Calculated properties

With r2SCAN+U, we obtain for VZnP2O7 (P-1) a C24 of -9.7 GPa, a C25 of 13.7 GPa, a C26 of 8.0 GPa, a C34 of -8.3 GPa, a C35 of 2.8 GPa and a C36 of -18.6 GPa.
Calculations on Sr3AlHO4 (I4/mcm) with PBEsol ΔSCF, scaled to measurement yield a predicted lowest Ce³⁺ 4f → 5d excitation energy of 3.09 eV.
Calculations on KCmCl4 (P-1) with r2SCAN+rVV10 yield a mean Bader effective charge Q_B of K of 0.87 e, an average QTAIM charge on Cm of 2.07 e and a mean Bader effective charge Q_B of Cl of -0.73 e.
Measurements on ZnMoO4 (P2/c) find an optical gap of 3.17 eV (at an unstated temperature, by optical absorption, on a powder of microcrystals). Measurements on ZnMoO4 (wolframite, P2/c) find a band gap of 3.22 eV. Calculations on ZnMoO4 (C2/c) with hybrid DFT (HSE06) yield a computed direct band gap of 4.22 eV and a computed band gap including spin-orbit coupling of 4.08 eV.
With DFT (r2SCAN), we obtain for AgFe2SbTe4 (C2) a theoretical density of 5.549 g/cc and a mean nearest-neighbour distance of 2.690 Å.
Calculations on rock-salt ytterbium monoarsenide with optB86b-vdW yield a magnetic moment of 0.00 Bohr magnetons per atom.
Calculations on the (001) Nb2Bi3YSrO11Te surface (P21) with DFT (r2SCAN) yield a surface energy of 0.49 J/m2.
Calculations on a (001)-oriented film of NiIr2 (about 12 Å thick ({110} on the underlying cubic axes)) with DFT (r2SCAN) yield a WF of 4.63 eV.
With r2SCAN shifted to the HSE06 gap, we obtain for KOsO4 (I41/a) a computed E_onset − E_g of 0.16 eV, a threshold energy for direct absorption of 10 per micrometer of 2.50 eV, an absorption coefficient at 589 nm from direct transitions of 0.054 per μm and an ideal solar cell efficiency η (thickness L = 0.5 μm, direct absorption) of 8.9 %.
With DFT (r2SCAN), we obtain for Sn2PdSr2O8 (C2/m) (at 600 K) a lattice component of thermal conductivity (κ_l) of 5.0 W/(m K), a monoisotopic lattice thermal conductivity of 5.0 W/(m K), a phonon thermal conductivity for a grain size of 100 nm of 3.4 W/(m K), a lattice component of thermal diffusivity of 1.9 mm²/s, a constant-volume heat capacity of 2.66 MJ/(m³ K) and a heat-capacity-weighted anharmonic linewidth-to-frequency ratio in percent of 2.5.
With r2SCAN+SOC, we obtain for MnMg2N2 (C2/m) a magnetocrystalline anisotropy K of 0.73 MJ/m³ and a MAE of 0.27 meV per magnetic atom.
Calculations on Sc2Co2Ge3 (Cmcm) with hybrid DFT (HSE06) yield a mean density of states in a window of roughly ±0.4 eV centred on E_F of 0.341 states/eV per atom.
Calculations on a 2D sheet of PtSe2 (platinum(IV) selenide) (R-3m) (5 layers) with HSE12s yield a conduction band minimum below the vacuum level of 4.68 eV.
Calculations on a-GeSiSbTe (atomic ratio Ge:Si:Sb:Te = 17:14:5:64) with r2SCAN with HSE06's shift (remark: a learned potential made the glass; this method failed a lab check: Tauc gap, between like materials) yield a computed E_g (Tauc) of 0.797 eV.
Calculations on CuTaHf2 (P4/mmm) with DFT (r2SCAN) yield a lowest ω_opt(Γ) (< 0 if imaginary) of 86.34 1/cm.
With DFT (r2SCAN), we obtain for chalcopyrite ZnSiAs2 (I-42d) (at 600 K) a median free path of the heat carriers of 110 nm, a median group velocity of heat-carrying phonons of 2.8 km s⁻¹ and a median lifetime of heat-carrying phonons of 33 ps.
Calculations on HgCu2SiSeS3 (Cm) with HSE06+SOC yield an undoped Seebeck coefficient at 900 K in the density-of-states scattering model of -760 μV/K.
Calculations on KAs (P212121) with r2SCAN+rVV10 yield a conduction-band effective mass of 0.52 m0.
With r2SCAN+rVV10, we obtain for amorphous Ta70Hf17Ti13 oxide (remark: a learned potential made the glass; this method failed its lab check; its conductivities tend to be low) a thermal conductivity (Allen-Feldman, 100 K) of 0.359 W/(m K), a thermal conductivity (Allen-Feldman, 150 K) of 0.484 W/(m K), a thermal conductivity (Allen-Feldman, 200 K) of 0.576 W/(m K), a thermal conductivity (Allen-Feldman, 250 K) of 0.645 W/(m K), a thermal conductivity (Allen-Feldman, 400 K) of 0.765 W/(m K) and a thermal conductivity (Allen-Feldman, 500 K) of 0.806 W/(m K).
With DFT (r2SCAN), we obtain for Be17Ta2 (R-3m) a CIE L* of 75, an a* value of 2, a CIE b* of -1 and a CIE 1976 a,b chroma of 2.
With r2SCAN+rVV10 with HSE06 band edges, we obtain for Co on Sn's site in Cd2SnSiAs4 (I-4) a ZPL energy for electron capture by the 0 charge state of 0.56 eV, a lattice reorganization energy λ (e⁻ capture, initial q = 0) of 0.10 eV, an emission peak energy for radiative electron capture in charge state 0 of 0.46 eV and an emission bandwidth at 300 K for electron capture by a center of charge 0 of 0.17 eV.
Calculations on TaS2 (R-3m) with r2SCAN+rVV10 yield a shortest Ta–S bond length of 2.47 Å.
Calculations on CuNb5 (Cmmm) (on the lattice of V5Cu) with PET-OMat-S (machine-learned potential) yield a lowest ω_opt(Γ) (< 0 if imaginary) of 135.5 1/cm.
Calculations on Ir2Mg2La (I4/mmm) with DFT (r2SCAN) yield a ⟨V_Bader⟩(La) of 21.6 Å³, a ⟨V_Bader⟩(Mg) of 6.3 Å³ and a ⟨V_Bader⟩(Ir) of 34.6 Å³.
Calculations on Mg6YCa2 (P6/mmm) with DFT (r2SCAN) yield a C11 of 74.1 GPa, a C12 of 19.4 GPa, a C13 of 15.9 GPa, a C33 of 47.0 GPa and a C44 of 14.7 GPa.
With PET-OMat-S+D3(BJ) (machine-learned potential), we obtain for GaSbSe4 (P-42c) an enthalpy of formation of -0.19 eV per atom.
Measurements on Na4Si23 (Pm-3n) find a density of 2.27 g/cm³ (type I clathrate, powder). With DFT (r2SCAN), we obtain for Na4Si23 (Pm-3n) a shear modulus of elasticity of 50.8 GPa, a modulus of elasticity in tension of 127 GPa, a Poisson's coefficient ν of 0.25, a theoretical density of 2.31 g/cc, a B of 83.8 GPa and an A_U of 0.06.
Experiment gives CaAl2Si2O8 (anorthite, P-1) a bulk modulus of 84.2 GPa (single crystal, 298 K, adiabatic). Calculations on CaAl2Si2O8 (CAS2) (P-3c1) with DFT (r2SCAN) yield a band-gap shift per unit pressure of 41.1 meV/GPa, a computed band gap volume deformation potential of -4.30 eV, a computed dE_g^dir/d ln V of -4.30 eV and a B of 105 GPa.
With DFT (r2SCAN), we obtain for Ca2Cu4AlGe3 (P-4m2) a shortest Cu–Ge bond length of 2.41 Å, a shortest Cu–Al bond length of 2.48 Å and a shortest Ca–Ge bond length of 3.09 Å.
Calculations on GaCr4GeC2 (P-6m2) with DFT (r2SCAN) yield a max. atomic moment of 1.95 Bohr magnetons, a saturation magnetisation μ_0M_s of 0.04 T, an unsigned degree of spin polarisation at E_F of 44 % and an energy of the lowest non-ferromagnetic order relative to the ferromagnetic state of -65 meV per magnetic atom.
Calculations on AuCs5Cl4 (I4/mmm) with DFT (PBEsol) yield a lowest ω_opt(Γ) (< 0 if imaginary) of 14.66 1/cm, a relative permittivity ε_r (electronic contribution, averaged over directions) of 2.825, a zero-frequency electronic refractive index (directional average) of 1.681 and a birefringence Δn (n_e − n_o) of -0.042.
Calculations on Pt2MgAgO6 (Cmmm) with r2SCAN shifted to the HSE06 gap yield an a-axis refractive index at 589 nm of 2.82, a b-axis refractive index at 589 nm of 2.92 and a refractive index n in the crystallographic c direction at λ = 589 nm of 2.72.